Computed values

Crystal & Space group & System & Theory & Remark & Theoretical VBM–CBM gap [eV] & expt. \\
\hline
cubic KNbO$_{3}$ & - & - & r²SCAN & - & 1.9 & - \\
Rb$_{3}$Pb$_{3}$BiO$_{6}$ & R3 & - & HSE & - & 2.9 & - \\
Tl$_{3}$SbSe$_{3}$ & R3m & - & HSE & - & 0.6 & - \\
wurtzite ZnO & P63mc & at 2 GPa & HSE06@PBE & - & 2.6 & ZnO (P63mc) at ambient pressure: band gap = 3.37 eV (powder, 10 K, photoluminescence) \\
PtSn$_{3}$S$_{2}$ & R32 & - & r²SCAN & - & 0.0 & - \\
AgTi & I4$_{1}$/amd & - & optB88-vdW & - & 0.0 & - \\
Bi2CdS4 & C2/m & - & DD-r2SCANH with spin-orbit coupling & - & 1.6 & - \\
CdZnW$_{2}$O$_{8}$ & P2 & uniaxial strain ∥ [100]: +2.4% & PBE0@PBE & - & 5.4 & - \\
HfSiC$_{2}$ & P-4m2 & in the unit cell of GeSiC$_{2}$ & WC & - & 0.0 & - \\
BaGdMoO$_{4}$ & Cmcm & - & r2SCAN+U & - & 2.2 & - \\
AlOBr & Pmmn & - & DD-r2SCANH with spin-orbit coupling & - & 7.0 & - \\
ErLuCl$_{6}$ & C2/c & - & HSE & 4f levels left out & 6.1 & - \\
CdCS$_{3}$ & R-3c & - & HSE06@PBE & - & 1.5 & - \\
double perovskite Sr$_{2}$DyNbO$_{6}$ & - & - & HSE & 4f levels left out & 4.9 & - \\
Cs$_{3}$Sb$_{2}$Cl$_{9}$ & R3m & - & HSE & - & 3.4 & Cs3Sb2Cl9 (P-3m1): optical gap = 2.86 eV (295 K, UV-vis absorption) \\
vacancy-ordered double perovskite Cs$_{2}$SnCl$_{6}$ & - & - & HSE06@PBE & - & 4.0 & optical gap = 4.53 eV (powder, diffuse reflectance) \\